Compound, Space group, System, Functional, Result, expt.
ordered InP0.5Sb0.5, P-4m2, -, DFT (LDA), Hill-averaged shear modulus G_H 26.54 GPa; aggregate Young's modulus Y (VRH) 69.04 GPa; c11 99.09 GPa; c12 28.66 GPa; c13 45.53 GPa; c33 82.46 GPa, -
Hf2ZrMoC4, C2/m, -, PET-OMat-S (machine-learned potential), Hill-averaged shear modulus G_H 177.0 GPa; aggregate Young's modulus Y (VRH) 429.8 GPa; ν_VRH 0.214; polycrystalline P-wave velocity 6.892 km/s; polycrystalline shear wave velocity 4.156 km/s; Debye temperature from elastic constants 597.7 K, -
antifluorite Rb2Te, Fm-3m, -3% [001] uniaxial strain, DFT-PBEsol, Hill-averaged shear modulus G_H 5.68 GPa; aggregate Young's modulus Y (VRH) 14.95 GPa; energy relative to the unstrained structure 2.266 meV/atom; applied uniaxial stress (σ > 0 for tension) -0.478 GPa; ν_VRH 0.315, -
TiSiC2, P-4m2, -1.6% biaxial strain parallel to (110), DFT-PBEsol, Hill-averaged shear modulus G_H 57.53 GPa; aggregate Young's modulus Y (VRH) 157.3 GPa; energy relative to the unstrained structure 3.544 meV/atom; mean biaxial stress (tension positive) -3.048 GPa; ν_VRH 0.367, -
AlB2-type TaB2, P6/mmm, at 9 GPa, PET-OMAD-S (machine-learned potential), Hill-averaged shear modulus G_H 212.2 GPa; aggregate Young's modulus Y (VRH) 508.2 GPa; c11 565.3 GPa; c12 135.4 GPa; c13 172.1 GPa; c33 438.6 GPa, "TaB2 (P6/mmm) at ambient pressure: shear modulus 228 GPa (powder), Young's modulus 551 GPa (powder)"
Ti2VC3, I4/mmm, -, PET-MAD-S 1.6 (machine-learned potential), Hill-averaged shear modulus G_H 171.6 GPa; aggregate Young's modulus Y (VRH) 415.3 GPa; c11 456.7 GPa; c12 156.3 GPa; c13 99.11 GPa; c33 528.0 GPa, -
zinc-blende BP, F-43m, -, DFT-PBEsol, Hill-averaged shear modulus G_H 163.6 GPa; aggregate Young's modulus Y (VRH) 371.1 GPa; c11 346.0 GPa; c12 80.73 GPa; c44 188.2 GPa, "shear modulus 136 GPa, Young's modulus 324 GPa, C11 315 GPa (293 K), C12 100 GPa (293 K), C44 160 GPa (293 K)"
Sr6SnPbO2, Fm-3m, -, PET-OMAD-S (machine-learned potential), Hill-averaged shear modulus G_H 36.21 GPa; aggregate Young's modulus Y (VRH) 85.96 GPa; highest Γ-point phonon frequency of the simulation cell 321.7 1/cm; formation energy referenced to the Pm-3m phases of Sr3PbO and Sr3SnO 0.073 meV/atom; ν_VRH 0.187; polycrystalline P-wave velocity 4.127 km/s, -
ordered Cs0.25Na0.75I, Pm-3m, -, DFT (LDA), Hill-averaged shear modulus G_H 7.02 GPa; aggregate Young's modulus Y (VRH) 18.45 GPa; highest Γ-point phonon frequency of the simulation cell 140.7 1/cm; ν_VRH 0.314; polycrystalline P-wave velocity 2.611 km/s; polycrystalline shear wave velocity 1.359 km/s, -
AlBAs2, P-4m2, -, PET-OMAD-S (machine-learned potential), Hill-averaged shear modulus G_H 52.17 GPa; aggregate Young's modulus Y (VRH) 131.4 GPa; c11 165.8 GPa; c12 34.10 GPa; c13 63.23 GPa; c33 168.5 GPa, -
Ge, -, at p = 6 GPa, PET-OMAD-S (machine-learned potential), Hill-averaged shear modulus G_H 40.54 GPa; aggregate Young's modulus Y (VRH) 106.0 GPa; c11 129.1 GPa; c12 73.12 GPa; c44 51.95 GPa; ν_VRH 0.307, "Ge (Fd-3m) at ambient pressure: Young's modulus 128 GPa, C11 129.2 GPa (single crystal, 293 K, ultrasonic), C44 66.66 GPa (single crystal, 298 K), Poisson's ratio 0.28; Ge (diamond, Fd-3m) at ambient pressure: shear modulus 56.6 GPa (isotropic polycrystal average), C12 48.26 GPa (single crystal, 298 K, adiabatic)"
α-Li2O, -, -, DFT-PBEsol, Hill-averaged shear modulus G_H 71.43 GPa; aggregate Young's modulus Y (VRH) 167.2 GPa; c11 209.4 GPa; c12 22.14 GPa; c44 59.54 GPa; ν_VRH 0.170, "Young's modulus 140 GPa (ceramic), C11 216 GPa, C12 21.5 GPa (300 K, inelastic neutron scattering), C44 59 GPa (300 K, inelastic neutron scattering)"
LiO3Br, R3m, -, MACE-MPA-0+D3(BJ) (machine-learned potential), Hill-averaged shear modulus G_H 8.00 GPa; aggregate Young's modulus Y (VRH) 21.51 GPa; c11 56.32 GPa; c12 32.36 GPa; c13 2.64 GPa; c33 35.85 GPa, -
ZrSiC2, P3m1, +1.2% uniaxial strain along [11-20], DFT-PBEsol, Hill-averaged shear modulus G_H 53.26 GPa; aggregate Young's modulus Y (VRH) 144.0 GPa; energy relative to the unstrained structure 1.044 meV/atom; applied uniaxial stress (σ > 0 for tension) 2.155 GPa; ν_VRH 0.352, -
ordered Sn0.125Si0.875, P-43m, in the unit cell of GeSi7, MACE-MPA-0 (machine-learned potential), Hill-averaged shear modulus G_H 34.12 GPa; aggregate Young's modulus Y (VRH) 92.56 GPa; c11 137.5 GPa; c12 92.51 GPa; c44 45.08 GPa, -
carobbiite (KF), -, at p = 5 GPa, DFT-PBEsol, Hill-averaged shear modulus G_H 21.43 GPa; aggregate Young's modulus Y (VRH) 57.21 GPa; c11 127.3 GPa; c12 22.83 GPa; c44 10.62 GPa, "KF (Fm-3m) at ambient pressure: shear modulus 16 GPa, C11 65.6 GPa (single crystal, 300 K), C44 12.32 GPa (single crystal, 300 K); KF (NaCl structure, Fm-3m) at ambient pressure: Young's modulus 42.58 GPa (polycrystal, 298 K, Voigt-Reuss-Hill average of single-crystal constants, from single-crystal elastic constants); KF (NaCl type, Fm-3m) at ambient pressure: C12 14.6 GPa (single crystal, 298 K)"